Simulation summary

tetragonal ThNBr (#129) | r²SCAN+rVV10 | volume: 21 Å³/atom
hexagonal Ag2Nb (#191) | DFT-LDA | density of states within about 0.2 eV of the Fermi level: 0.280 states/eV per atom | mean Fermi velocity: 5.759 10⁵ m/s
orthorhombic ZnYKTe3 (#63) | r²SCAN+rVV10 | hole mass (along a): 0.18 m_e | hole mass (along c): 1.6 m_e | hole mass (along b): 1.8 m_e
orthorhombic TlBr2 (#52), holes | HSE06 with spin–orbit coupling | Seebeck coefficient at 900 K (doping 1e+18 per cm³): 738 μV/K | Seebeck coefficient at 900 K (doping 1e+19 per cm³): 540 μV/K | Seebeck coefficient at 900 K (doping 1e+20 per cm³): 341 μV/K | Seebeck coefficient at 900 K (doping 1e+21 per cm³): 142 μV/K
monoclinic Ce3K2S6 (#12) | r²SCAN+rVV10 | net moment: 0.2 μB/atom
monoclinic In5Ag6Mg (#12) | DFT (r2SCAN) | reflectance (450 nm): 81 % | reflectance (550 nm): 82 % | reflectance (633 nm): 81 % | reflectance (650 nm): 81 %
tetragonal Al5Co (#140) | DFT (r2SCAN) | product of λ and the phonons' mean square energy in r2SCAN, with any correction for spin-orbit coupling: 234 meV² | logarithmic mean energy of the phonons that couple in r2SCAN, with any correction for spin-orbit coupling: 23.5 meV
orthorhombic SrHfO3 (010) with a tetragonal Sr2Nb5O9 (001) overlayer | r²SCAN+rVV10 (remark: this method failed a lab check: work of separation) | work of separation: 2.86 J/m²
orthorhombic Ga6LiSi (#64) | r²SCAN+rVV10 | net moment: 0.0 μB/atom
Ba2BiSbO6 (C2/m), (001) surface, ending in half a plane of Bi over O, from the bulk band edges | hybrid DFT (HSE06) | surface ionization energy: 3.8 eV
monoclinic InMgF3 (#12) | r²SCAN+rVV10 | vibrational free energy (50 K): 45 meV/atom | vibrational free energy (100 K): 41 meV/atom | vibrational free energy (200 K): 24 meV/atom | vibrational free energy (298 K): -2 meV/atom | vibrational free energy (600 K): -122 meV/atom | vibrational free energy (1000 K): -339 meV/atom
Li2MgHgN2 (R3m) | mTASK | mean electron mass: 0.10 m_e
monoclinic AlZn2AgSO3 (#8) | LMBJ | hole mass (harmonic mean over directions): 2.931 m_e
orthorhombic SnPtMg (#62) | DFT (r2SCAN) | calculated band gap with spin-orbit coupling: 0.00 eV
SiO2 (P6222) | hybrid DFT (HSE06) | calculated band gap: 7.5 eV; vs measured: SiO2 (amorphous, fused silica): band gap 9.0 eV (298 K)
triclinic CrHgPb2O6 (#2) | r²SCAN+rVV10 | energy of formation: -1.5 eV/atom
hexagonal CuCaP (#194), C replacing P (C(P)), in the growth that favours it most | r²SCAN with HSE06 band edges (remark: further charges may be stable) | formation energy with Fermi level at valence band top (charge -1): 1.85 eV
orthorhombic PdNi5O8 (#47) | DFT (r2SCAN) | largest atomic moment: 1.59 μB | magnetisation: 0.00 T | lead of parallel spins over the best other order: -157 meV per magnetic atom
TiCu2Al (Fm-3m), Nb substituting for Cu, 1 in 16 | hybrid DFT (HSE06) (remark: doubtful: it includes the strain energy of another functional's geometry) | substitution energy: 1.1 eV
amorphous Hf31.7Zr1.7O66.7 | r²SCAN+rVV10 (remark: a learned potential made the glass) | density: 9.328 g/cm³ | Young's modulus: 145.289 GPa | mean coordination of the cations: 6.505 | mean bond length: 2.107 Å | formation energy: -3.728 eV/atom
cubic CsF (100)/monoclinic As2Se3 (010) junction | r²SCAN+rVV10 with HSE06 band edges | valence offset (film less substrate): -1.64 eV | conduction offset (film less substrate): 3.74 eV
tetragonal Ru5Hf2B2As (#127) | DFT (r2SCAN) | states at Fermi level with spin-orbit coupling: 0.30 per eV per atom
FeCo (Fd-3m) | DFT (r2SCAN) (remark: without LO-TO splitting) | top optical phonon: 271 cm-1
trigonal Cd3Mg3S4Se2 (#156), +3% biaxial strain in the (0001) plane, other dimensions held | M08-HX | calculated smallest direct gap: 4.423 eV
orthorhombic AlMg3Sb3 (#62) | DFT (r2SCAN) | electron density of states mass: 0.76 m_e | effective density of conduction states at 300 K: 1.7e+19 per cm³ | distance to the next conduction band: 0.00 eV | hole mass: 0.33 m_e | hole density of states mass: 0.58 m_e | effective density of valence states at 300 K: 1.1e+19 per cm³
3R-CaSi2 (R-3m) | DFT (r2SCAN) (remark: without LO-TO splitting) | top optical phonon: 424 cm-1; vs measured: CaSi2 (layered Zintl phase, R-3m): highest zone-centre phonon 415 cm⁻¹ (powder, Raman spectroscopy)
trigonal MoW2Te2Se4 (#156) | r²SCAN+rVV10 | energy of formation: -0.4 eV/atom
4H-ZnS (P63mc), +2.4% uniaxial strain along [11-20] | vdW-DF3-opt2 | volume: 20 Å³/atom; vs measured: unstrained ZnS (4-layer polytype, P63mc): volume 19.81 Å³/atom (diffraction)
C24H40N2O12 (P-1) | r²SCAN+rVV10 | volume: 8 Å³/atom
tetragonal PtRh3Y2Ge4 (#115) | DFT (r2SCAN) | states at the Fermi level per eV per atom of its element (Y 4d): 0.53 | states at the Fermi level per eV per atom of its element (Rh 4d): 0.37 | states at the Fermi level per eV per atom of its element (Pt 5d): 0.23 | states at the Fermi level per eV per atom of its element (Ge 4s): 0.019 | states at the Fermi level per eV per atom of its element (Ge 4p): 0.27
monoclinic RuCrSr2O6 (#12) | r²SCAN+U shifted to the HSE06 gap | refractive index at 589 nm (along b): 3.07 | refractive index at 589 nm (nearly perpendicular to the ab plane): 3.08 | refractive index at 589 nm (at 6° from a): 3.09
trigonal GeAs4Te7 (#164) | vdW-DF-cx | energy of formation: 0.0 eV/atom